Simulation summary

Task: estimate the r²SCAN result for the Pt$_{8}$Ta (110) surface in I4/mmm (11.8 Å film).
Answer: E$_{vac}$ − E$_{F}$ 5.3 eV

Task: estimate the r²SCAN result for La4RuZn2 in C2/m.
Answer: principal EFG component V$_{zz}$ at the Ru site 13.2 ×10²¹ V/m², asymmetry parameter η of the Ru EFG tensor 0.71, magnitude of C$_{Q}$(Ru) 147 MHz, max. NQR freq. (Ru) 40.9 MHz, principal EFG component V$_{zz}$ at the Zn site 3.03 ×10²¹ V/m² and asymmetry parameter η of the Zn EFG tensor 0.48

Q: What does HSE give for Mg3SbN in Pm-3m?
A: The computed smallest direct gap is 1.56 eV.
Experiment gives Mg3SbN (Pm-3m) a smallest direct gap of 1.3 eV (film, 295 K, optical absorption onset).

Q: What does r²SCAN give for Fe$_{2}$Zr$_{13}$ in P$\bar{1}$?
A: The Zr 4d partial density of states at the Fermi level per eV per Zr atom is 0.97 and the Fe 3d partial density of states at the Fermi level per eV per Fe atom is 0.63.

Q: What does r2SCAN+D3(BJ) give for Al2IBr in C2/m (on the lattice of Ga2IBr)?
A: The conduction-band effective mass is 0.58 m_e.

Q: What does LDA give for ordered Mg$_{0.2}$Zn$_{0.8}$S$_{0.6}$Te$_{0.4}$ in R3m (remark: doubtful: the gap is so narrow that the bands may be crossed or inverted)?
A: The computed smallest direct gap is 0.101 eV.

Q: What does r2SCAN+rVV10 give for BiSn$_{2}$La in P4/mmm?
A: The Im ε$_{inter}$ at ħω = 0.5 eV is 98, the Im ε$_{inter}$ at ħω = 0.75 eV is 53, the Im ε$_{inter}$ at ħω = 1 eV is 28, the Im ε$_{inter}$ at ħω = 1.25 eV is 24, the Im ε$_{inter}$ at ħω = 1.5 eV is 23 and the Im ε$_{inter}$ at ħω = 2 eV is 20.

Task: estimate the r2SCAN+rVV10 result for amorphous La56Ba44 oxide (remark: a learned potential made the glass).
Answer: volumetric mass density 5.806 g/cc, elastic modulus 51.376 GPa, average coordination number of the cations 5.779, mean bond length 2.549 Å and formation energy relative to the pure elements -3.288 eV per atom

Task: estimate the DD-PBE0 result for VTaSr$_{4}$N$_{2}$O$_{6}$ in Amm2.
Answer: computed bandgap energy 2.5 eV

Task: estimate the r2SCAN+rVV10 result for BiSiSe$_{3}$ in R$\bar{3}$.
Answer: u$_{rms}$,∥c(Bi, 298 K) 0.164 Å, 298 K rms displacement ⟨u_⊥c²⟩^(1/2) of bismuth atoms 0.110 Å, u$_{rms}$,∥c(Si, 298 K) 0.126 Å, 298 K rms displacement ⟨u_⊥c²⟩^(1/2) of silicon atoms 0.105 Å, u$_{rms}$,∥c(Se, 298 K) 0.135 Å and 298 K rms displacement ⟨u_⊥c²⟩^(1/2) of selenium atoms 0.117 Å

Task: estimate the GGA-PBEsol result for ZnFe$_{2}$Si in P4/mmm.
Answer: enthalpy of formation -0.3 eV per atom

Task: estimate the r²SCAN result for largely disordered HfRu on amorphous HfO2 with 7 O/nm² between them (remark: a learned potential made the glass; this method failed its lab check).
Answer: gate electrode EWF 4.047 eV

Q: What does LDA give for t-HfO$_{2}$ (+5.4% shear strain between [001] and [110])?
A: The min. optical phonon freq. at Γ (imag. as negative) is 104.8 cm⁻¹.

Task: estimate the MS2 result for MgZr2Si in P4/mmm.
Answer: computed bandgap energy 0.0 eV

Q: What does r²SCAN give for MnCu$_{2}$Te$_{2}$ in F$\bar{4}$3m?
A: The computed change in the smallest direct energy gap per unit volumetric strain is 0.65 eV, the normalized volume derivative of the magnetic moment, (V/M)(dM/dV) is 0.21 and the B is 63.8 GPa.

Q: What does r²SCAN give for OsO(PO4) in C2/c?
A: The energy separation to the next valence band of the same spin is 0.00 eV.

Q: What does r2SCAN+rVV10 give for amorphous Sn74Zn17Ge9 oxide (remark: a learned potential made the glass)?
A: The volumetric mass density is 6.253 g/cc, the elastic modulus is 105.370 GPa, the average coordination number of the cations is 5.583, the mean bond length is 2.042 Å and the formation energy relative to the pure elements is -1.710 eV per atom.

Task: estimate the r²SCAN result for a random alloy of In0.938V0.062N in P63mc.
Answer: enthalpy of mixing 29.8 meV/atom, regular-solution interaction parameter 1.018 eV per shared site, ρ$_{calc}$ 6.75 g/cc and V/V$_{Vegard}$ − 1 0.9 %

Q: What does r²SCAN give for MgFr$_{2}$F$_{4}$ in I4/mmm?
A: The computed bandgap energy is 6.5 eV.

Q: What does r²SCAN give for Pt$_{5}$Rh$_{5}$Nb$_{2}$ in C2/m?
A: The absorption cross section per unit volume of a small sphere in water from 400 to 700 nm is 7.8 μm²/μm³ and the absorption cross section per unit volume of a small sphere in water from 700 to 1350 nm is 2.8 μm²/μm³.

Task: estimate the HSE result for GaZn$_{2}$Nb in P4/mmm.
Answer: DOS near E$_{F}$ (about ±0.2 eV) 0.174 states/eV per atom and average v$_{F}$ 8.909 10⁵ m/s

Task: estimate the r²SCAN result for ordered Ba$_{0.5}$Sr$_{0.5}$WO$_{4}$ in I$\bar{4}$m2.
Answer: static dielectric constant ε$_{0}$ 7

Q: What does r2SCAN+D3(BJ) give for BaNaSF in P4/nmm (+3.6% uniaxial strain along [001]) (remark: without LO-TO splitting)?
A: The highest optical phonon frequency at Γ is 326 cm⁻¹.

Task: estimate the r²SCAN result for Pd$_{5}$TaP in P4/mmm.
Answer: Ta 5d partial density of states at the Fermi level per eV per Ta atom 1.51, Pd 4d partial density of states at the Fermi level per eV per Pd atom 0.28 and P 3p partial density of states at the Fermi level per eV per P atom 0.46